[r²SCAN] ScTiGe₄ (space group Amm2): energy above hull = 36 meV/atom, cohesive energy = 4.53 eV/atom, states at Fermi level = 0.30 per eV per atom, unenhanced Sommerfeld coefficient = 4.26 mJ/(mol K²), density = 6.17 g/cm³
[r²SCAN] Fe₈Si (space group I4/mmm): energy above hull = 80 meV/atom, cohesive energy = 4.70 eV/atom, states at Fermi level = 0.58 per eV per atom, unenhanced Sommerfeld coefficient = 12.42 mJ/(mol K²), density = 7.47 g/cm³
[r2SCAN+U] Ni₄CoO₈ (space group C2/m): energy above hull = 75 meV/atom, states at Fermi level = 0.12 per eV per atom, unenhanced Sommerfeld coefficient = 3.6 mJ/(mol K²), density = 5.40 g/cm³
[PET-MAD, harmonic, at constant volume, on a structure that the potential relaxed and DFT didn't] Ca₃Ti₃Cu₄ (space group Pmmn): harmonic heat capacity at 298 K by a learned potential = 237 J/(mol K)
[r2SCAN+U] Li₂MnO₂ (space group P-3m1): vibrational entropy (50 K) = 2.5 J/(mol K), vibrational entropy (100 K) = 14.5 J/(mol K), vibrational entropy (200 K) = 48.5 J/(mol K), vibrational entropy (298 K) = 82.0 J/(mol K), vibrational entropy (600 K) = 156.0 J/(mol K), vibrational entropy (1000 K) = 217.0 J/(mol K)
[r²SCAN] LaPdCu₄ (space group P-6m2): energy above hull = 34 meV/atom, cohesive energy = 4.22 eV/atom, states at Fermi level = 0.47 per eV per atom, unenhanced Sommerfeld coefficient = 6.72 mJ/(mol K²), density = 8.57 g/cm³
[PBEsol+DMFT] Au₅CoNi₂ (space group I4/mmm), on the lattice of Ir5CoNi2: electronic heat capacity coefficient γ = 99.12 mJ/(mol K²)
[r²SCAN] BiBO3 (space group P21/c): vibrational entropy (50 K) = 12.0 J/(mol K), vibrational entropy (100 K) = 34.5 J/(mol K), vibrational entropy (200 K) = 73.0 J/(mol K), vibrational entropy (298 K) = 103.5 J/(mol K), vibrational entropy (600 K) = 171.0 J/(mol K), vibrational entropy (1000 K) = 228.5 J/(mol K)
[PBEsol+DMFT] (001) ScNbGe surface (space group I4/mmm), 14.8 Å film: electronic heat capacity coefficient γ = 7.548 mJ/(mol K²)
[r²SCAN] BaIrZnGa₂ (space group P4/mmm): energy above hull = 0.0 meV/atom, cohesive energy = 3.82 eV/atom, states at Fermi level = 0.61 per eV per atom, unenhanced Sommerfeld coefficient = 7.15 mJ/(mol K²), density = 7.78 g/cm³, formation energy with spin-orbit coupling = -0.553 eV/atom
[r²SCAN] Mg₂HfIr₃ (space group Cmmm): energy above hull = 0.0 meV/atom, cohesive energy = 5.94 eV/atom, states at Fermi level = 0.26 per eV per atom, unenhanced Sommerfeld coefficient = 3.60 mJ/(mol K²), density = 14.28 g/cm³, formation energy with spin-orbit coupling = -0.727 eV/atom
[r²SCAN] NdZnIn (space group P6₃/mmc): energy above hull = 0.0 meV/atom, states at Fermi level = 0.47 per eV per atom, unenhanced Sommerfeld coefficient = 3.33 mJ/(mol K²), density = 7.34 g/cm³
[r²SCAN] La₂Rh₆Sb (space group C2/m): energy above hull = 37 meV/atom, cohesive energy = 5.39 eV/atom, states at Fermi level = 0.91 per eV per atom, unenhanced Sommerfeld coefficient = 19.26 mJ/(mol K²), density = 9.91 g/cm³, formation energy with spin-orbit coupling = -0.603 eV/atom
[PBEsol+DMFT] NbRhCo3Ni (space group R3m): electronic heat capacity coefficient γ = 69.48 mJ/(mol K²)
[r2SCAN+U] LaFeTeO₆ (space group P-31c): isochoric heat capacity (50 K) = 28.8 J/(mol K), isochoric heat capacity (100 K) = 70.2 J/(mol K), isochoric heat capacity (200 K) = 133.2 J/(mol K), isochoric heat capacity (298 K) = 170.1 J/(mol K), isochoric heat capacity (600 K) = 207.9 J/(mol K), isochoric heat capacity (1000 K) = 217.8 J/(mol K)
[r²SCAN] B2 iron monosilicide (FeSi): mean linear thermal expansion coefficient at 300 K = 8.381 10⁻⁶/K, mean Grüneisen parameter at 300 K = 2.006, heat capacity at constant pressure at 300 K = 42.10 J/(mol K), entropy at 298.15 K = 36.76 J/(mol K); vs measured: FeSi (P213): linear thermal expansion coefficient 15.7 10⁻⁶/K (polycrystal, 273 K, dilatometry), heat capacity 11.4 cal/(mol K) (298 K), standard entropy 11 cal/(mol K) (298 K)